As measured, K2HgO2 (I4/mmm) has a volume of 21.47 Å³/atom (diffraction). r2SCAN+rVV10 gives K₂HgO₂ (space group I4/mmm, tetragonal) a mean atomic volume of 21 A^3/atom.

DFT-r2SCAN predicts that AgInSn₃ (space group C2/m, monoclinic) has a silver 4d occupation number per atom of 9.8, an occupied Ag 4d band centre relative to E_F of -5.22 eV, an indium 5s occupation number per atom of 1.4, an occupied In 5s band centre relative to E_F of -4.79 eV, an indium 5p occupation number per atom of 1.8 and an occupied In 5p band centre relative to E_F of -3.67 eV.

DFT-r2SCAN gives W₃Pt (space group Pm3̄n, cubic) (+2% (001) biaxial strain) a mean atomic volume of 16 A^3/atom.

In experiments on ZnSc2S4 (Fd-3m), the band gap is 2.1 eV (powder, 300 K, optical). DD-r2SCANH with spin-orbit coupling predicts that spinel ZnSc₂S₄ has a calculated E_g of 1.8 eV.

DFT-r2SCAN predicts that Zr₂Rh₂In (space group P4/mbm, tetragonal) has an unscreened Drude plasma frequency ħω_p of 3.99 eV, an unscreened plasma energy (minimum over polarisation directions) of 3.84 eV, a lowest bulk plasmon energy of 13.67 eV, a total solar absorptance of an opaque surface of 41 %, a daylight transmission at 10 nm thickness of 22 % and a width of the photon-energy range with hyperbolic dispersion of 0.00 eV.

DFT-r2SCAN gives ZrTiAsP (space group P63mc) a P-site V_zz of 0.89 ×10²¹ V/m² and a P-site field-gradient asymmetry parameter of 0.00.

r2SCAN+rVV10 gives C₅H₈NO₈PSr₂ (space group P1̄, triclinic) an electron effective mass at 23° from [111] of 2.1 m_e, an electron effective mass at 18° from [11̄0] of 6.4 m_e and an electron effective mass at 3° from [011̄] of 9.8 m_e.

DFT-r2SCAN gives melt-quenched amorphous Al₂O₃-SiO₂-HfO₂-Ta₂O₅ (molar ratio 30.9:30.2:25.9:12.9) (remark: a learned potential made the glass) a static dielectric constant of 10.271.

r2SCAN+SOC gives BiIn2S4 (space group Imma) (remark: The undoped crystal's own electrons and holes change the coefficient by 10 μV/K or more up to 10²¹ per cm³ at 300 K, up to 10²¹ at 600 K and up to 10²¹ at 900 K, and the second set's often at heavier doping and lower temperature too. Those values, of which some even have their sign reversed, hang on the overlap, and on giving electrons and holes the same relaxation time. r2SCAN can close a real gap. HSE06 gives these bands no gap) a Seebeck coefficient S (undoped, DOS scattering, 300 K) of 14 uV/K, a Seebeck coefficient S (undoped, DOS scattering, 600 K) of 23 uV/K and a Seebeck coefficient S (undoped, DOS scattering, 900 K) of 29 uV/K.

When unstrained SiC (cubic, F-43m) is measured, the smallest direct gap is 6.0 eV (300 K). r2SCANh gives carborundum (SiC) (space group P4₂/mnm, tetragonal) (+0.8% (001) biaxial strain) a calculated lowest direct bandgap of 4.109 eV.

DFT-PBEsol gives ZrTaHf₂ (space group Fm3̄m, cubic) an electronic density of states near the Fermi level (within about 0.2 eV) of 1.743 states/eV per atom, a mean carrier speed at the Fermi energy of 3.796 10⁵ m/s, a directionally averaged bare plasma frequency of 6.643 eV and a directionally averaged resistivity–mean free path product of 5.091 10⁻¹⁶ Ω m².

DFT-r2SCAN gives Ag3Ga8Al2 (space group C2/m) an Ag-4d N(E_F) per eV per Ag atom of 0.064, a Ga-4s N(E_F) per eV per Ga atom of 0.11, a Ga-4p N(E_F) per eV per Ga atom of 0.28 and an Al-3p N(E_F) per eV per Al atom of 0.18.

DFT-r2SCAN predicts that Ga₃Al₂P₃S₃ (space group Pmm2, orthorhombic) has an electron effective mass of 0.51 m_e.

DFT-HSE06 gives 2H-BaNiO3 (space group P63/mmc) (-2% uniaxial strain along [0001]) (remark: without LO-TO splitting) a highest optical phonon frequency at Γ of 680 cm-1.

r2SCAN+rVV10 gives a Ta₂AlC (0001)/YbHg (111) junction an interface separation energy of 2.82 J m⁻², a shortest film–substrate distance of 2.93 Å and a contact potential difference Φ(Ta₂AlC) − Φ(YbHg) of 1.61 eV.

r2SCAN+rVV10 gives LaPSe (space group Pnma, orthorhombic) an electron effective mass of 0.42 m_e.

r2SCAN+rVV10 gives GdPuBr₆ (space group C2, monoclinic) a heat of formation of -2.0 eV per atom.

DFT-r2SCAN predicts that the O 1s core level of Bi2GeO5 (space group Cmc21) (reference: IrO2, in space group 136) has a core-level-to-VBM binding energy difference of 528.43 eV, a BE shift of -1.57 eV, an initial-state shift of -2.82 eV and a final-state screening contribution to the chemical shift of 1.26 eV.

DFT-r2SCAN predicts that PmScSiO₅ (space group P2₁/c, monoclinic) has a heat of formation of -3.6 eV per atom.

r2SCAN+rVV10 gives Ca₄Cu₃Sb₈ (space group P4̄m2, tetragonal) a total DOS at the Fermi energy calculated with SOC of 0.47 per eV per atom.

DFT-r2SCAN gives Hg2P3Cl (space group C2/c) (at 300 K) a phonon frequency at 50% of cumulative κ_lat (grain size 100 nm) of 59 cm-1 and a phonon frequency at 90% of cumulative κ_lat (grain size 100 nm) of 262 cm-1.

r2SCAN+rVV10 gives Ba₄Sn₂Bi₅ (space group I4/mmm, tetragonal) a mass per unit volume of 6.75 g/cm³, an energy relative to competing phases of 280 meV per atom, a cohesive energy of the solid of 3.17 eV per atom and a D(E_F) of 0.66 per eV per atom.

r2SCAN with HSE06 band edges gives the Hᵢ defect in YSc₃Se₆ (space group P2₁/m, monoclinic) a (+/0) defect level above the top of the valence band of 1.14 eV and a (+/0) defect level below the bottom of the conduction band of 0.03 eV.

DFT-r2SCAN gives hafnium monoboride (HfB) (space group Cmcm, orthorhombic) a compression modulus of 203 GPa.